formula  symmetry  case  theory  remark  result  experiment
Ta5Mo4Co  P4/mmm  -  DFT (r2SCAN)  -  formation enthalpy -0.2 eV/atom  -
PbOsF6  P-1  -  DFT (r2SCAN)  -  formation enthalpy -2.1 eV/atom  -
half-Heusler HfNiSn  F-43m  As on Sn's site, in the growth that favours it most  r2SCAN with HSE06 band edges  further charges may be stable  formation energy in the +1 charge state with the Fermi level at the valence band maximum -0.17 eV; formation energy in the 0 charge state with the Fermi level at the valence band maximum 0.29 eV  -
Ga(NO2)(NO3)4  I-4  (100) face  r2SCAN+rVV10  -  surface formation energy 0.2 J/m^2  -
ordered Hg0.125Cd0.875Te  F-43m  tellurium-site fluorine, site 16e at 0.87 0.87 0.87, in the growth that favours it most  r2SCAN+rVV10 with HSE06 band edges  -  formation energy in the +1 charge state with the Fermi level at the valence band maximum 0.80 eV; formation energy in the -1 charge state with the Fermi level at the valence band maximum 2.45 eV  -
BaPbF2Br2  P4mm  -  hybrid DFT (HSE06)  -  calculated band gap 4.4 eV  -
Ta2MoMn  Pmma  -  DFT (r2SCAN)  -  interband contribution to ε_2 at 0.5 eV 37; interband contribution to ε_2 at 0.75 eV 33; interband contribution to ε_2 at 1 eV 39; interband contribution to ε_2 at 1.25 eV 27; interband contribution to ε_2 at 1.5 eV 26; interband contribution to ε_2 at 2 eV 29  -
ordered Hf0.5Zr0.5Ta2  F-43m  -  r2SCAN+rVV10+SOC  -  mean atomic volume 20 Å^3/atom  -
ordered SrSe0.5Te0.5  P4/mmm  -  hybrid DFT (HSE06)  -  calculated band gap 2.7 eV  -
YFeF6  R-3  -  r2SCAN+SOC  -  magnetic anisotropy constant K -0.089 MJ/m³; magneto-crystalline anisotropy energy E_MCA -0.071 meV per magnetic atom  -
LiUI4Cl2  C2  -  r2SCAN+rVV10  -  U-projected spin moment magnitude from a calculation with spin-orbit coupling 1.15 Bohr magnetons  -
Pd4SnSe8  F-43m  -  DFT (r2SCAN)  -  avg. Bader vol. (Pd) 16.3 Å^3; avg. Bader vol. (Sn) 25.6 Å^3; avg. Bader vol. (Se) 27.7 Å^3  -
Fe2SnBr6Cl2  P-3  -  r2SCAN+U+rVV10  -  energy offset ΔE to the next same-spin valence band 0.70 eV  -
USn2F8  C2/m  -  r2SCAN+rVV10 shifted to the HSE06 gap  -  RI at 589 nm (4° from the c axis) 1.75; index of refraction for b-polarized light (589 nm) 1.77; principal refractive index at 589 nm (axis close to the bc-plane normal) 1.78  -
monoclinic HfO2  P21/c  -  hybrid DFT (HSE06)  -  calculated smallest direct band-gap energy E_g,dir 5.77 eV; calculated fundamental gap including spin–orbit effects 5.69 eV  smallest direct gap 5.61 eV (monoclinic, powder, 300 K, diffuse reflectance), band gap 5.7 eV (monoclinic)
Li2Sn(OH)6·2H2O  P21/c  mobile electrons  HSE06+SOC  -  300 K Seebeck coefficient when doped to 1e+18 carriers per cubic centimeter -409 μV/K; 300 K Seebeck coefficient when doped to 1e+19 carriers per cubic centimeter -217 μV/K; 300 K Seebeck coefficient when doped to 1e+20 carriers per cubic centimeter -70 μV/K  -
Ag3AsS3Te  R3m  -  PET-MAD-S 1.6 (machine-learned potential)  doubtful: it relaxed to a cell whose proportions differ from the given one's by over 8%  second-order elastic constant C44 2.10 GPa; VRH Poisson's ratio 0.353; speed of sound (longitudinal, polycrystalline) 2.042 km s⁻¹; aggregate shear-wave velocity V_S 0.973 km s⁻¹; Θ_D (elastic) 102.1 K  -
ordered Ge0.5Si3.5C  R3m  -1.5% biaxial strain in the (11-20) plane  DFT (PBEsol)  -  DOS within ~0.2 eV of E_F 0.109 states/eV per atom; elastic strain energy 5.446 meV atom⁻¹; average of the two in-plane principal stresses (tension taken as positive) -3.687 GPa  -
tetragonal Hf3Ge(110) on rhombohedral MoS2(0001)  -  -  r2SCAN+rVV10  this method failed a lab check: work of separation  interface separation energy 2.70 J/m^2  -
amorphous Y57Zr43 oxide  -  -  r2SCAN+rVV10  a learned potential made the glass  density (d) 5.292 g/cm³; Young's modulus of elasticity 129.194 GPa; average cation coordination number 6.384; average bond length 2.224 Å; formation energy -3.778 eV/atom  -
Yb2Ni7  R-3m  -  DFT (r2SCAN)  -  net spin moment 0.4 μB per atom  -
hexagonal VP(10-10) on cubic CdTe(110)  -  -  r2SCAN+rVV10  -  shortest distance across the interface 2.47 Å; interfacial dipole 0.376 eV  -
Sn4PS2Cl  C2  (001) surface  r2SCAN+rVV10  -  surface ionization potential (IP) 4.7 eV  -
NiGe  P63/mmc  -  DFT (r2SCAN)  -  mean atomic volume 14 Å^3/atom  NiGe (Pnma): volume 13.40 Å³/atom (diffraction)
ZnNi2IrO6  R3  -  r2SCAN+U  -  rms thermal displacement of O atoms parallel to c at 298 K 0.079 Å; O RMS displacement ⊥ c at 298 K 0.073 Å  -
YNi15Sb4  P4/m  (131) surface  RPBE  -  adsorption energy of intact CO2 (RPBE) -0.48 eV  -
ordered Sc0.25In0.25Al0.5N  I-4  -  DFT (r2SCAN)  -  modulus of rigidity (Hill average) 77.61 GPa; aggregate Young's modulus Y (VRH) 202.7 GPa; second-order elastic constant C11 245.1 GPa; second-order elastic constant C12 141.8 GPa; second-order elastic constant C13 147.0 GPa  -
Ta3Nb2Mo  P21/m  -  DFT (r2SCAN)  -  perceptual lightness L* 77; redness (a*) 2; yellowness (b*) 0.00; C* 2  -
Hf3BN2  Immm  (011) face, terminated by N over Hf and N  DFT (r2SCAN)  -  work function 4.2 eV  -
Ag2Ga5Al4  C2/m  -  DFT (r2SCAN)  -  bare Drude plasma energy 7.61 eV; smallest principal value of unscreened ħω_p 6.22 eV; lowest plasmon energy ħω_pl 13.09 eV; LSPR quality factor −ε′/ε″ (λ = 633 nm) 1.7; α_s (opaque sample) 13 %; T_lum (film thickness 10 nm) 10 %  -
C6H6BrN  P21/m  -  PBEsol+D3  doubtful  effective mass of electrons 4.52 m0  -
La3Ru2Sn2  Immm  -  DFT (r2SCAN)  -  perceptual lightness L* 73; redness (a*) 2; yellowness (b*) -3; C* 4  -